{"formula": "NaNCO", "sg": "#160", "case": "+1.5% (0001) biaxial strain", "xc": "PBE0@PBE", "computed band gap [eV]": 6.67}
{"formula": "BiAgK2", "sg": "#63", "case": "temperature: 600, doping: 19", "xc": "a constant relaxation time in PBEsol", "Seebeck coefficient with 10¹⁹ electrons per cm³ at 600 K from the bands alone [μV/K]": -197, "Seebeck coefficient with 10¹⁹ holes per cm³ at 600 K from the bands alone [μV/K]": 582}
{"formula": "GaBPSb", "sg": "#156", "case": "-4.5% strain along [0001], no Poisson relaxation", "xc": "GGA-PBEsol", "mean distance to the nearest neighbour [Å]": 2.115, "shortest distance from B to its first shell of neighbours [Å]": 1.943, "longest distance from B to its first shell of neighbours [Å]": 1.943}
{"formula": "MoHfC", "sg": "#156", "xc": "r²SCAN", "remark": "doubtful", "resistivity from phonons at 300 K (in the basal plane) [μΩ cm]": 122.2, "resistivity from phonons at 300 K (along c) [μΩ cm]": 167.9, "electron-phonon coupling constant λ": 0.461, "electrons' mean free path at 300 K [nm]": 2.744}
{"formula": "MgCa3Ge5O14", "sg": "#150", "xc": "r²SCAN", "volume [Å³/atom]": 12.2}
{"formula": "Sc2GaN3", "sg": "I4/mmm", "xc": "GGA-PBEsol", "formation energy [eV/atom]": -1.40}
{"formula": "U4Ba3O13", "sg": "#139", "xc": "r²SCAN", "density [g/cm³]": 8.16, "energy above competing phases [meV/atom]": 152, "cohesive energy [eV/atom]": 6.64}
{"formula": "TaMgO2N", "sg": "#9", "xc": "r2SCAN+rVV10", "net magnetic moment [μB/atom]": 0.00}
{"formula": "LuN", "sg": "#225", "xc": "PET-OMAD-S (machine-learned potential)", "remark": "without LO-TO splitting", "highest zone-center phonon frequency [cm-1]": 335, "observed": "LuN (Fm-3m): highest zone-centre phonon = 273 cm⁻¹ (film, far-infrared FTIR)"}
{"formula": "Ti2Ba3GeO9", "sg": "#8", "xc": "r²SCAN", "static dielectric constant": 160.2}
{"formula": "Ir3Ti2Hf3", "sg": "#193", "xc": "r²SCAN", "density [g/cm³]": 14.36, "energy above competing phases [meV/atom]": -15, "cohesive energy [eV/atom]": 7.13, "states at Fermi level [per eV per atom]": 0.91}
{"formula": "Tl4OF2", "sg": "#12", "xc": "r2SCAN+rVV10", "formation energy [eV/atom]": -1.32}